Calculated properties

DFT-r2SCAN predicts that In1 N1 Sc4 Sn1 (Cmcm) has a formation energy of -1.07 eV/atom.
the study of a defect in HSE06 (with r2SCAN+rVV10's lattice and size correction) gives Mn on the Bi site (Mn_Bi) in Bi2 S1 Se2 (Pnma) a HSE06 defect acceptor level above the VBM of 0.39 eV.
DFT-HSE06 predicts that F on S's site in Ag2B2SeS3 (C2) (site 4c at 0.26 0.22 0.35) has a transition level ε(+1/0) measured from the VBM of 1.55 eV, a transition level ε(+1/0) measured down from the CBM of 1.20 eV, a transition level ε(0/-1) measured from the VBM of 2.54 eV and a transition level ε(0/-1) measured down from the CBM of 0.20 eV.
CHGNet 0.3.0 (machine-learned potential) predicts that Al1 Pt3 (Pm3̄m) (-1.6% (110) biaxial strain) has a volume of 15.0 Å³ per atom.
r2SCAN with HSE06 band edges gives an ytterbium/gallium phosphide (110) stack (remark: this method failed a lab check: a barrier's change between two contacts on one III–V crystal; this method failed a lab check: a barrier's change between two nitrides or other such compounds on Si or Ge) a Φ_Bn of 1.07 eV and a Φ_Bp of 1.17 eV.
r2SCAN+rVV10 predicts that non-crystalline Si₀.₀₉C₀.₅₄H₀.₃₇ (mass density 2.378 g cm⁻³) (remark: a learned potential made the glass; the glass is under strong stress) has a Cahill-Pohl lower limit to the thermal conductivity at 300 K of 2.0 W/m·K, a high-temperature k_min from the Cahill model of 3.6 W/m·K, a longitudinal sound velocity of 10.9 km/s and a shear sound velocity of 6.03 km/s.
DFT-HSE06 predicts that cubic GeSe has a volume of 22.3 Å³ per atom. When GeSe (Pnma) is measured, the volume is 22.91 Å³/atom (diffraction).
DFT-r2SCAN gives Cu6 Si4 Sr1 (P6̄m2) an Im ε_inter at ħω = 3 eV of 11 and an Im ε_inter at ħω = 5 eV of 6.9.
DFT-PBEsol predicts that C5 Mo2 Ti2 W1 (R3m) (-1.2% (0001) biaxial strain) has a computed band gap of 0.00 eV.
DFT-r2SCAN predicts that LiMgVO4 (Cmcm) (remark: without LO-TO splitting) has a highest optical phonon frequency at Γ of 919 cm^-1.
DFT-r2SCAN predicts that La6 Pt5 Rh1 (C2/m) has a ħω_p (intraband, unscreened) of 4.63 eV, a lowest principal unscreened plasma frequency of 4.53 eV, a lowest plasmon excitation energy of 0.98 eV, a width of the transparency window above the plasmon of 0.00 eV, a localized surface plasmon resonance quality factor −ε_1/ε_2 at 633 nm of 0.55 and a percentage of solar radiation absorbed by an opaque slab of 46 %.
r2SCAN+rVV10 with HSE06 band edges gives wurtzite-type zinc oxide (112̄0) covered by iridium(001) a Φ_Bn of 0.535 eV. As measured, Ir on ZnO has a Schottky barrier for electrons of 0.64 eV ((000-1) face, low-defect crystal, remote oxygen plasma, air-exposed, ideality factor 1.36, I-V).
DFT-r2SCAN predicts that Cs1 Mn2 P2 (I4/mmm) has a Fermi-level density of states of 0.76 per eV per atom.
r2SCAN+U gives O10 Pu4 U1 (I4/m) an E_hull of 2 meV/atom and a density of 11.47 g/cm³.
DFT-r2SCAN gives Cu1 Sn3 Y1 (Pbcm) a tin 5p occupation number per atom of 2.7 and a centre of gravity of the occupied Sn 5p states with respect to the Fermi energy of -2.69 eV.
PBEsol+DMFT predicts that the (100) Ni1 Pt3 surface (I4/mmm) (3.8-Å-thick slab) has a maximum PM-phase persistent d-shell moment of 0.653 μB and a largest equal-time local magnetic moment of any d shell of 1.058 μB.
DFT-r2SCAN gives ordered Sr₀.₅Ca₀.₅AuAs (P3̄m1) a density of 7.90 g/cm³, an energy relative to competing phases of -1 meV/atom, a cohesive energy per atom of 3.77 eV/atom and an electronic density of states at the Fermi level N(E_F) of 0.03 per eV per atom.
vdW-DF-C09 predicts that S3 Se7 Sn3 V2 (P3m1) has a magnetization M of 0.15 Bohr magnetons per atom.
r2SCAN+rVV10 predicts that Br9 Cd1 Cs3 Hg2 (P3̄m1) has a σ_abs/V for a small spherical nanoparticle in water at λ = 400–700 nm of 4.9 μm²/μm³ and a σ_abs/V for a small spherical nanoparticle in water at λ = 700–1350 nm of 2.5 μm²/μm³.
r2SCAN+rVV10 gives Cl8 Hg2 K1 Ru1 (P1̄) a magnetization M of 0.00 Bohr magnetons per atom.
r2SCAN+rVV10 shifted to the HSE06 gap gives Ca1 Cd1 P2 Rb2 (Ibam) a refractive index for 589 nm light polarised parallel to the a-axis of 3.02, a n (E ∥ b, λ = 589 nm) of 2.86 and a refractive index along the c axis at 589 nm of 3.15.
r2SCAN+rVV10 gives I4/mmm ZrAl3(001) on Fddd TiSi2(001) an interfacial work of separation of 3.08 J/m², a minimum atom–atom distance between film and substrate of 2.59 Å and a Φ(ZrAl₃) − Φ(TiSi₂) of 0.545 eV.
DFT-PBEsol gives Cd1 Cs2 K2 P2 (R3̄m) a lowest zone-centre optic mode frequency (negative when imaginary) of 36.32 cm^-1.
r2SCAN+U predicts that K14Ni8Sn9O32 (P1) has a magnetization M of 0.00 Bohr magnetons per atom.